Calculated properties

NaBaP in P-62m / r²SCAN+rVV10 / modulus of rigidity: 24.8 GPa / elastic modulus: 60.8 GPa / ν: 0.23 / D_calc: 3.77 g/cm³ / bulk modulus −V(∂P/∂V): 37.0 GPa / universal anisotropy index A^U: 0.15
Y2Zr2O7 (yttrium zirconate) in P1 / r²SCAN / modulus of rigidity: 68 GPa / elastic modulus: 178 GPa
CrHf3Se6 in R-3 / r²SCAN / modulus of rigidity: 35.2 GPa / elastic modulus: 84.9 GPa / ν: 0.21 / D_calc: 7.62 g/cm³ / bulk modulus −V(∂P/∂V): 46.1 GPa / universal anisotropy index A^U: 0.56
scheelite-type calcium molybdenum oxide in I41/a / r²SCAN / modulus of rigidity: 41 GPa / elastic modulus: 105 GPa [measured: shear modulus = 39.9 GPa (powellite, single crystal, 298 K, isotropic average), Young's modulus = 103 GPa]
tetragonal trizinc diphosphide / r²SCAN / modulus of rigidity: 39.4 GPa / elastic modulus: 100 GPa / ν: 0.27 / D_calc: 4.69 g/cm³ / bulk modulus −V(∂P/∂V): 73.6 GPa / universal anisotropy index A^U: 0.26 [measured: Young's modulus = 76.4 GPa (polycrystal, ultrasonic wave velocities), density = 4.485 g/cm³ (300 K, pycnometry)]
GeTe (germanium monotelluride) in Pnma / r²SCAN+rVV10 / modulus of rigidity: 14 GPa / elastic modulus: 36 GPa [measured: GeTe (R3m): shear modulus = 23.4 GPa (ultrasonic pulse-echo time of flight), Young's modulus = 50.9 GPa (resonant ultrasound spectroscopy at room temperature)]
Ti2NiIrCu2Ga2 in P-4m2 / r²SCAN / modulus of rigidity: 45.8 GPa / elastic modulus: 127 GPa / ν: 0.38 / D_calc: 9.50 g/cm³ / bulk modulus −V(∂P/∂V): 180 GPa / universal anisotropy index A^U: 5.3
BaLaSe2F in P4/nmm / r²SCAN+rVV10 / modulus of rigidity: 12.2 GPa / elastic modulus: 33.9 GPa / ν: 0.39 / D_calc: 5.36 g/cm³ / bulk modulus −V(∂P/∂V): 49.7 GPa / universal anisotropy index A^U: 9.4
TaMnB in P-62m / r²SCAN / modulus of rigidity: 215 GPa / elastic modulus: 523 GPa / ν: 0.22 / D_calc: 12.5 g/cm³ / bulk modulus −V(∂P/∂V): 306 GPa / universal anisotropy index A^U: 0.05
La4YAs5 in I4/m / r²SCAN+rVV10 / modulus of rigidity: 46.3 GPa / elastic modulus: 115 GPa / ν: 0.24 / D_calc: 5.95 g/cm³ / bulk modulus −V(∂P/∂V): 73.7 GPa / universal anisotropy index A^U: 0.74
Y4RuAl12 in Im-3m / r²SCAN / modulus of rigidity: 59.2 GPa / elastic modulus: 146 GPa / ν: 0.23 / D_calc: 4.05 g/cm³ / bulk modulus −V(∂P/∂V): 90.0 GPa / universal anisotropy index A^U: 0.00
Sr2Pt2GaSn3 in Cm / r²SCAN / modulus of rigidity: 27.9 GPa / elastic modulus: 72.6 GPa / ν: 0.30 / D_calc: 8.47 g/cm³ / bulk modulus −V(∂P/∂V): 55.1 GPa / universal anisotropy index A^U: 1.2